- Bi8Rh8O27 in R3m: DFT (r2SCAN) E_f -1.1 eV per atom
- Ti₄N₅ in I4/m: PET-OMat-S (machine-learned potential) E_f -1.5 eV per atom
- GeₓMg₁₋ₓTe (x = 0.867) in R3m, configurationally random alloy: r²SCAN+rVV10 E_f -0.2 eV per atom
- TlAgMnCl6 in P312: r²SCAN+U+rVV10 E_f -1.0 eV per atom
- ZrAuGe2 in P4/nmm: r²SCAN+D3(BJ)+SOC E_f -0.5 eV per atom
- Cu2CdGeSeSTe2 in Cm: hybrid DFT (HSE06) E_f -0.4 eV per atom
- Zr₃MoRu₂ in P4/mmm: hybrid DFT (HSE06) E_f -0.5 eV per atom
- In₃N₂P in I4̄m2: vdW-DF-cx E_f 0.0 eV per atom
- AuCu3-type YPd₃: DFT (r2SCAN) E_f -0.9 eV per atom; vs observed: formation enthalpy = -316 kJ/mol (by direct synthesis calorimetry)
- Ba₂FeO₄ in P2₁/c: DFT (r2SCAN) E_f -2.5 eV per atom
- V₄MnFe₃ in P4/mmm: DFT (r2SCAN) E_f -0.1 eV per atom
- Sn₅TeSe₅ in C2/m: r²SCAN+rVV10 E_f -0.4 eV per atom
- ScRuRhSi₂ in I4̄m2: DFT (r2SCAN) E_f -1.0 eV per atom
- ordered In₀.₅Ga₀.₅S in P2₁/m: DFT (r2SCAN) E_f -0.7 eV per atom
- ScV₂O₄ in I4₁/amd: r²SCAN+U E_f -2.9 eV per atom
- MnZr₃S₆ in Cmc2₁: DFT (r2SCAN) E_f -1.6 eV per atom
- ordered TiTa₀.₈Nb₀.₂ in C2/m: DFT (r2SCAN) E_f 0.1 eV per atom
- CuHg₂BS₄ in I4̄: PET-OMat-S (machine-learned potential) E_f -0.2 eV per atom
- Mg₃Se₂S in Cmc2₁: hybrid DFT (HSE06) E_f -1.5 eV per atom
- rhombohedral bismuth telluride in R3̄m: r²SCAN+D4 E_f -0.3 eV per atom; vs observed: formation enthalpy = -79 kJ/mol (trigonal)
- ThNi₅P₂ in Immm: DFT (r2SCAN) E_f -0.7 eV per atom
- Mo₂N (dimolybdenum nitride) in Pbcn: DFT (r2SCAN) E_f -0.3 eV per atom; vs observed: Mo2N (phase not stated): formation enthalpy = -19.5 kcal/mol (298.15 K, combustion calorimetry)
- Nb₂Ga₀.₇₅Sn₀.₂₅C in P6₃/mmc, configurationally random alloy: DFT (r2SCAN) E_f -0.6 eV per atom
- Ca₂LuAu₇P₃ in I4̄m2: SG4 E_f -0.5 eV per atom